Simulation summary

Fe$_5$O$_7$ (F-43m)
functional: r2SCAN+U
incompressibility: 144 GPa

γ-dicalcium germanate
functional: r2SCAN
incompressibility: 93 GPa

Sr$_3$Ga$_3$Ge$_2$TaO$_{14}$ (P321)
functional: r2SCAN
incompressibility: 102 GPa

Mg4CdHgSe6 (P1)
functional: MACE-MPA-0+D3(BJ) (machine-learned potential)
incompressibility: 48 GPa

dhcp samarium metal
functional: r2SCAN
incompressibility: 36 GPa
lab value: Sm (R-3m): bulk modulus 37.8 GPa (CRC handbook value)

YLiO$_2$ (P4/nmm)
functional: PET-OMat-S (machine-learned potential)
incompressibility: 110 GPa

ordered Hf$_{0.5}$Zr$_{0.5}$Ag$_5$ (I4/mmm)
functional: PET-OMAD-S (machine-learned potential)
incompressibility: 108 GPa

lead(II) zirconate (Pbam)
functional: r2SCAN
incompressibility: 125 GPa
lab value: bulk modulus 154 GPa (orthorhombic perovskite)